Task: give the experimental result for TbZn (Pm-3m, Z = 1, diffraction).
Answer: volume of the conventional unit cell 45.73 Å³, or 22.86 Å³ per atom

Task: give the experimental result for ZnTeH10C3N2 (Pbcm, Z = 4, 293 K, diffraction).
Answer: volume of the conventional unit cell 722.7 Å³, or 10.63 Å³ per atom